crystal	space group	case	functional	result	expt.
B20 RuSi	-	-	DFT (LDA)	minimum optical phonon frequency ω_min at the Γ point (imaginary modes negative) 162.5 cm⁻¹	-
GaP	-	+1% uniaxial deformation along [110]	DFT-PBEsol	minimum optical phonon frequency ω_min at the Γ point (imaginary modes negative) 352.8 cm⁻¹	-
AgCuSn	No. 216	-	DFT-r2SCAN	minimum optical phonon frequency ω_min at the Γ point (imaginary modes negative) 116.4 cm⁻¹; λep 0.377; 300 K electron mean free path 14.43 nm	-
half-Heusler TiCoSb	F-43m	-	DFT-PBEsol	minimum optical phonon frequency ω_min at the Γ point (imaginary modes negative) 238.3 cm⁻¹; mean electronic dielectric constant ε∞ 19.84; lattice thermal conductivity at room temperature, averaged over x, y and z 24.55 W m-1 K-1; isotropic average of the lattice thermal conductivity tensor at room temperature in the absence of isotopic disorder 25.11 W m-1 K-1; long-wavelength index of refraction (isotropic average) 4.454; signed birefringence (nε − nω) 0.000	thermal conductivity = 19 W/(m K) (polycrystal, 295 K)